## Nb2Cr3Fe (space group R-3m), Ti substituting for Nb, 1 in 8
PBEsol+DMFT results
max. long-lived d moment (PM state): 0.788 μ_B
largest unscreened (instantaneous) d-shell local moment: 2.020 μ_B

## tetragonal ScTe$_{4}$ (space group P4/mcc, #124)
r²SCAN results
resistivity temperature coefficient α at 300 K: 0.35 % per K
volume resistivity at 77 K: 17 μΩ-cm
8 nm wire resistivity at 300 K along the best of three axes: 79 μΩ-cm
current-weighted carrier mean free path ℓ (300 K): 3.9 nm
Drude momentum relaxation time at 300 K: 6.5 fs
electron thermal conductivity k$_{e}$ at 300 K (WF law): 8.7 W/(m·K)

## rhombohedral BaSrTe$_{2}$ (space group R-3m, #166)
r²SCAN and r²SCAN+rVV10 results
electronic contribution to the dielectric constant: 5.40
vibrational part of the static dielectric constant: 5.29
n: 2.32
optical birefringence: 0.003
optical reflectivity at photon energies below E$_{g}$: 0.159
α$_{el}$: 22.7 Å³ per formula unit

## cubic MnRh$_{3}$H$_{4}$ (space group Pm-3m, #221)
r²SCAN results
magnetization: 1.04 T
degree of spin polarisation at the Fermi energy: 11 %

## K3Ac3NpO8 (space group R-3m)
r²SCAN results
electron effective mass for density of states calculations: 4.2 m₀
CB effective density of states at 300 K: 2.2e+20 per cm³
energy separation to the next conduction band of the same spin: 0.07 eV
ΔE from CBM to opposite-spin CBM: 0.17 eV
effective mass of a hole (m*$_{h}$): 24 m₀
m*$_{DOS}$,h: 16 m₀

## tetragonal In$_{2}$GaAs$_{3}$ (space group I-4m2, #119)
HSE06 + SOC results
intrinsic Seebeck coefficient along the a axis at 300 K: -667 μV K⁻¹
intrinsic Seebeck coefficient along the a axis at 600 K: -337 μV K⁻¹
intrinsic Seebeck coefficient along the a axis at 900 K: -219 μV K⁻¹
intrinsic Seebeck coefficient along the c axis at 600 K: -338 μV K⁻¹
intrinsic Seebeck coefficient along the c axis at 900 K: -218 μV K⁻¹

## tetragonal SrTiPt (space group P4/nmm, #129)
r²SCAN results
Sr 4d partial density of states at the Fermi level per eV per Sr atom: 0.63
Ti 3d partial density of states at the Fermi level per eV per Ti atom: 1.27
Pt 5d partial density of states at the Fermi level per eV per Pt atom: 0.13

## monoclinic Ta$_{5}$Mo (space group C2/m, #12)
r²SCAN results
real part of the dielectric function at 633 nm: -0.93
imaginary dielectric function ε$_{2}$(633 nm): 14

## Ti3PtN (space group Cmcm)
r²SCAN results
unscreened free-carrier plasma energy ħω_p: 3.25 eV
minimum Drude plasma frequency over polarization directions: 2.34 eV
lowest plasmon frequency: 14.20 eV
solar absorptance of an opaque sample: 42 %
daylight transmittance of a 10 nm film: 23 %
hyperbolic bandwidth: 0.00 eV

## Cd3ZnS2Te2 (space group P3m1), at 6 GPa
PET-MAD-S 1.6 (machine-learned potential) results
lowest optical-branch frequency at the BZ center (negative for an imaginary mode): 18.86 cm⁻¹

## K(110)/LaScO$_{3}$(100) (orthorhombic perovskite type)
r²SCAN+rVV10 results
interfacial distance: 2.50 Å

## tetragonal YSi$_{2}$(001)/Cu(111) interface, lattice match 3
r²SCAN+rVV10 results
work of separation W$_{sep}$: 2.55 J/m²
shortest film–substrate distance: 2.18 Å
work function difference (YSi$_{2}$ minus Cu): -0.304 eV

## triclinic V$_{2}$Ni$_{5}$Ir$_{2}$ (space group P-1, #2)
r²SCAN results
volume per atom: 11.9 Å^3/atom

## B19 WIr (space group Pmma, #51)
r²SCAN results
volume per atom: 14.9 Å^3/atom
experiment: volume = 14.78 Å³/atom (diffraction)

## tetragonal La$_{5}$GaTe$_{8}$ (space group I-4, #82)
r²SCAN+rVV10 shifted to the HSE06 gap results
long-wavelength limit of the optical refractive index n$_{∞}$: 3.30
electronic contribution to the dielectric constant: 10.9
real refractive index (589 nm): 4.34
long-wavelength Δn: 0.055
589 nm birefringence: 0.188
E$_{onset}$ (direct absorption, α = 1/μm): 1.88 eV

## SrAuZn3 (space group I4mm)
r²SCAN results
V$_{zz}$ at the Sr nucleus: 3.32 ×10²¹ V/m²
asymmetry parameter η of the Sr EFG tensor: 0.00
absolute value of eQV_zz/h at the strontium nucleus: 24.5 MHz
highest NQR transition frequency for Sr: 4.09 MHz

## Y6Pt13Al4 (space group Im-3m)
r²SCAN results
ε″ (interband, 3 eV): 16
ε″ (interband, 5 eV): 6.1

## tetragonal CaLa$_{2}$ThN$_{4}$ (space group I4/mmm, #139)
r²SCAN results
5d-projected electron count per La site in the occupied bands: 1.5
DOS-weighted average of E − E$_{VBM}$ over occupied La 5d states: -1.90 eV
4f-projected electron count per La site in the occupied bands: 0.2
DOS-weighted average of E − E$_{VBM}$ over occupied La 4f states: -1.39 eV
6d-projected electron count per Th site in the occupied bands: 1.9
DOS-weighted average of E − E$_{VBM}$ over occupied Th 6d states: -1.96 eV

## monoclinic Zr$_{2}$V$_{2}$C$_{3}$ (space group C2/m, #12)
r²SCAN results
unit-cell edge length a: 10.91 Å
lattice parameter b: 3.177 Å
c-axis length: 5.311 Å
mass density: 6.109 g/cc
mean distance to the closest neighbouring atom: 2.096 Å
interaxial angle β in the conventional cell: 108.8 °

## Zr4IrCu3 (space group R-3m)
r²SCAN results
DOS at E$_{F}$: 0.83 per eV per atom

## full-Heusler Rh$_{2}$HfAl
r²SCAN results
rhodium site moment: 0.14 μ_B

## orthorhombic Sr$_{2}$Ni$_{4}$SiGe$_{3}$ (space group Amm2, #38)
r²SCAN+rVV10 results
volume per atom: 17.3 Å^3/atom

## monoclinic Sr$_{2}$Pt$_{2}$Al (space group C2/c, #15)
r²SCAN results
shear modulus of elasticity: 33.5 GPa
Young's modulus: 86.8 GPa
Poisson's coefficient ν: 0.30
mass density: 8.28 g/cc
hydrostatic bulk modulus: 70.8 GPa
universal anisotropy index A^U: 0.15

## monoclinic Sr$_{2}$Cu$_{2}$AlGaN$_{2}$ (space group P2$_{1}$/m, #11), 2 + 2 superlattice
PBEsol+D3(BJ)-ATM results
density of states within about 0.4 eV of the Fermi energy: 0.280 states/eV per atom